Calculated properties

| Crystal | Symmetry | Functional | Remark | Result | expt. |
|---|---|---|---|---|---|
| TbBi2O4Br | P4/mmm | HSE06 | - | electronic permittivity 5.14; refractive index 2.27; birefringence 0.161; reflectance below the gap 0.150; electronic polarisability 19.4 Å³ per formula unit | - |
| Sr3Ti2O5F4 | I4/mmm | r2SCAN | has imaginary modes | electronic permittivity 4.15; refractive index 2.04; birefringence 0.314; reflectance below the gap 0.117; electronic polarisability 21.5 Å³ per formula unit; highest polar longitudinal frequency 824 cm-1 | - |
| Sr₂CdTeO₆ | P2₁/c | HSE06 | - | electronic permittivity 3.66; refractive index 1.91; birefringence 0.008; reflectance below the gap 0.098; electronic polarisability 15.5 Å³ per formula unit | - |
| Ni₂NbBO₆ | Pnma | r2SCAN+U and HSE06 | - | electronic permittivity 4.31; ionic permittivity 7.45; refractive index 2.08; birefringence 0.073; reflectance below the gap 0.122; electronic polarisability 12.3 Å³ per formula unit | - |
| K₂Co(H₂P₂O₇)₂·2H₂O | P1̄ | r2SCAN+U and HSE06 | - | electronic permittivity 2.27; ionic permittivity 3.22; refractive index 1.51; birefringence 0.036; reflectance below the gap 0.041; electronic polarisability 25.3 Å³ per formula unit | - |
| Ba₃SrTa₂O₉ | P3̄m1 | r2SCAN | has imaginary modes | electronic permittivity 4.10; refractive index 2.03; birefringence 0.056; reflectance below the gap 0.115; electronic polarisability 28.3 Å³ per formula unit; highest polar longitudinal frequency 843 cm-1 | - |
| Pb₃Zr₂TiO₉ | P3m1 | r2SCAN | - | electronic permittivity 5.89; lowest optical vibration at Γ 29 cm⁻¹; highest vibration at Γ, with the longitudinal shift 795 cm⁻¹ | - |
| MnWO₄ | P2/c | HSE06 | - | electronic permittivity 4.71; refractive index 2.17; birefringence 0.144; reflectance below the gap 0.136; electronic polarisability 9.19 Å³ per formula unit | electronic permittivity 6.25 (monoclinic wolframite-type, single crystal, along c, 10 K, polarized infrared reflectivity), refractive index 2.22 (huebnerite, at 589 nm), size of the birefringence 0.13 (hübnerite, single crystal, at 589 nm) |
| LuMoO₄ | P1̄ | r2SCAN0 | - | electronic permittivity 4.65; lowest optical vibration at Γ 115 cm⁻¹; highest vibration at Γ, with the longitudinal shift 901 cm⁻¹ | - |
| Na₂NiInF₇ | Pnma | r2SCAN+U and HSE06 | - | electronic permittivity 2.09; ionic permittivity 4.72; refractive index 1.45; birefringence 0.014; reflectance below the gap 0.033; electronic polarisability 8.89 Å³ per formula unit | - |
| SrMn₃(CO₃)₄ | R32 | r2SCAN+U and HSE06 | has imaginary modes | electronic permittivity 2.86; refractive index 1.69; birefringence 0.188; reflectance below the gap 0.066; electronic polarisability 20.9 Å³ per formula unit; highest polar longitudinal frequency 1592 cm-1 | - |
| SnI₂O₆F₂ | P2₁ | HSE06 | - | electronic permittivity 3.35; refractive index 1.83; birefringence 0.254; reflectance below the gap 0.086; electronic polarisability 16.7 Å³ per formula unit | - |
| Ba₃SnO₄ | Pmn2₁ | r2SCAN | has imaginary modes | electronic permittivity 4.57; refractive index 2.14; birefringence 0.136; reflectance below the gap 0.132; electronic polarisability 21.0 Å³ per formula unit; highest polar longitudinal frequency 558 cm-1 | - |
| GaSbO₄ | Cmmm | HSE06 | - | electronic permittivity 3.90; refractive index 1.97; birefringence 0.141; reflectance below the gap 0.107; electronic polarisability 7.58 Å³ per formula unit | - |
| EuZrS₃ | Pnma | PBEsol+U | - | electronic permittivity 10.2; ionic permittivity 40.6; refractive index 3.20; birefringence 0.136; reflectance below the gap 0.274; electronic polarisability 20.4 Å³ per formula unit | - |
| Ba₂ZnF₆ | I4/mmm | r2SCAN | - | electronic permittivity 2.52; ionic permittivity 12.9; refractive index 1.59; birefringence 0.011; reflectance below the gap 0.051; electronic polarisability 10.9 Å³ per formula unit | - |
| Mg₃CdO₄ | Pmn2₁ | HSE06 | - | electronic permittivity 3.11; refractive index 1.76; birefringence 0.032; reflectance below the gap 0.076; electronic polarisability 10.1 Å³ per formula unit | - |
| RuPSe | P21/c | r2SCAN | - | electronic permittivity 18.7; ionic permittivity 7.63; refractive index 4.32; birefringence 0.152; reflectance below the gap 0.390; electronic polarisability 10.0 Å³ per formula unit | - |
| MgHgTe2 | R3m | r2SCAN and r2SCAN+rVV10 | - | electronic permittivity 8.44; ionic permittivity 4.84; refractive index 2.90; birefringence 0.215; reflectance below the gap 0.238; electronic polarisability 23.2 Å³ per formula unit | - |
| MgZnS₂ | Pmc2₁ | r2SCAN | - | electronic permittivity 4.50; ionic permittivity 2.90; refractive index 2.12; birefringence 0.030; reflectance below the gap 0.129; electronic polarisability 10.9 Å³ per formula unit | - |
| MgCd₂Se₃ | Imm2 | r2SCAN and r2SCAN+rVV10 | - | electronic permittivity 5.54; ionic permittivity 2.98; refractive index 2.35; birefringence 0.014; reflectance below the gap 0.163; electronic polarisability 23.8 Å³ per formula unit | - |
| Sc₂TiO₅ | Pnma | HSE06 | - | electronic permittivity 4.55; refractive index 2.13; birefringence 0.135; reflectance below the gap 0.131; electronic polarisability 11.5 Å³ per formula unit | - |
| SrCrF₅ | C2/c | HSE06 | - | electronic permittivity 2.12; refractive index 1.46; birefringence 0.023; reflectance below the gap 0.034; electronic polarisability 7.11 Å³ per formula unit | - |
| BaCu₂ZrS₄ | I222 | r2SCAN | - | electronic permittivity 6.23; ionic permittivity 7.20; refractive index 2.50; birefringence 0.165; reflectance below the gap 0.183; electronic polarisability 29.3 Å³ per formula unit | - |